Simulation summary

| crystal | symmetry | case | theory | remark | result | experiment |
|---|---|---|---|---|---|---|
| CdIn2I2Cl2 | #12 | - | r²SCAN+rVV10 | - | energy above hull (E_hull) 38 meV atom⁻¹; cohesive energy per atom 2.61 eV/atom; crystal density 4.83 g cm⁻³; spin-orbit-corrected formation energy per atom -0.861 eV/atom | - |
| SrCa2PbTe3Se | #6 | - | r²SCAN | doubtful | CBM effective mass 0.30 m0 | - |
| PaPd6In | P4/mmm | - | r²SCAN | - | electron occupation of the 5s subshell per indium atom 1.2; centroid of the occupied In 5s PDOS (EF = 0) -5.98 eV; electron occupation of the 5p subshell per indium atom 1.9; centroid of the occupied In 5p PDOS (EF = 0) -3.97 eV | - |
| MgIn2SnN4 | #31 | - | HSE06 | - | calculated bandgap 1.51 eV | - |
| 2H-SnS2 | - | - | LDA | - | C33 29.5 GPa; C44 11.6 GPa; C66 48.4 GPa | C33 = 39 GPa (2H (also labelled 1T), trigonal berndtite, single crystal, 295 K, rho*v_L^2 from time-domain Brillouin scattering velocity) |
| SrMn2P2 | I4/mmm | at 300 K | r²SCAN | - | κ_lat 5.3 W m⁻¹ K⁻¹; lattice thermal conductivity κ_pure of isotopically pure material 5.3 W m⁻¹ K⁻¹; lattice thermal conductivity including grain-boundary scattering (100 nm grains) 3.9 W m⁻¹ K⁻¹; thermal diffusivity of the lattice 2.7 mm²/s; CV per unit volume 1.93 MJ/(m³ K); anharmonic linewidth/frequency (heat-capacity-weighted, %) 1.2 | - |
| Ti2NbFe9 | #166 | - | r²SCAN | - | calculated bandgap 0.00 eV | - |
| Ag8CuNi | #65 | +1.5% (001) biaxial strain | PBEsol | - | lowest optical phonon frequency at Γ (imaginary shown as negative) 64.65 cm-1 | - |
| Sr7Sn3O2 | #65 | - | r²SCAN | - | avg. Bader charge (Sr) 1.33 e; avg. Bader charge (Sn) -2.06 e; avg. Bader charge (O) -1.56 e | - |
| Ba2MoO5 | I4mm | - | r²SCAN + spin-orbit coupling | - | electronic band gap at the r2SCAN+SOC level 3.40 eV | - |
| Ru4Ga3B2 | #123 | - | r²SCAN | - | Bader volume averaged over Ru sites 14.8 Å^3; Bader volume averaged over Ga sites 11.0 Å^3; Bader volume averaged over B sites 7.2 Å^3 | - |
| La2O2(SO4) | #15 | - | r²SCAN | - | V/N 13.7 Å3/atom | - |
| MoFeRh2 | I4/mmm | - | r²SCAN | metallic, and in good metals electrons carry most of the heat | Pugh's ratio B/G 2.10; longitudinal wave speed cL 6.14 km/s; vt 3.32 km/s; mean sound velocity vm 3.70 km/s; Debye temperature θD 460 K; minimum lattice contribution to the thermal conductivity 1.2 W m⁻¹ K⁻¹ | - |
| ZrMn3 | #166 | - | r²SCAN | - | bulk elastic modulus 80 GPa | - |
| Li2W2O7 | P-1 | F on O's site, site 2i at 0.08 0.71 0.87, in the growth that favours it most | r²SCAN with HSE06 band edges | further charges may be stable | defect formation energy at the valence band maximum (q = +1) -2.43 eV; defect formation energy at the valence band maximum (q = 0) 1.30 eV | - |
| Li2FeOsO6 | R3 | - | HSE06 | - | calculated bandgap 0.00 eV | - |